First-principles data

r2SCAN+rVV10 and r2SCAN predicts that Cd5Se4S [P3m1] has a ν of the strongest IR band of 172 cm-1, an intensity of the strongest IR band of 608 km/mol, a sum of infrared (IR) band intensities of 1824 km/mol and a highest polar LO phonon frequency of 290 cm-1.

r2SCAN+U predicts that AgCuRhTiO4 [Pm] (remark: the magnetic order is undecided) has a max. atomic moment of 0.19 μ_B, a magnetization of 0.01 T, an absolute value of the spin polarization at EF of 12 % and a min(E_non-FM) − EFM of -2 meV per magnetic atom.

HSE06+D3(BJ) predicts that SiBiTe3 [R-3] has a calculated Eg^dir of 1.047 eV, a direction-averaged hole mass mh (harmonic mean) of 0.269 m0, a shear modulus (VRH average) of 19.09 GPa, a VRH-averaged elastic modulus E of 47.71 GPa, an elastic tensor component C11 of 72.82 GPa and an elastic tensor component C12 of 20.82 GPa. Experimentally, it has a band gap of 0.25 eV (infrared absorption edge).

r2SCAN meta-GGA predicts that La2ZnTiO6 [P21/c] (at 300 K) has a κL of 3.2 W/mK, a lattice thermal conductivity κ_pure of isotopically pure material of 3.2 W/mK, a phonon thermal conductivity κph in grains of size 100 nm of 2.3 W/mK, a phonon thermal diffusivity Dph of 1.2 mm²/s, a CV of 2.74 MJ/(m³ K) and a heat-capacity-weighted anharmonic linewidth-to-frequency ratio in percent of 3.8.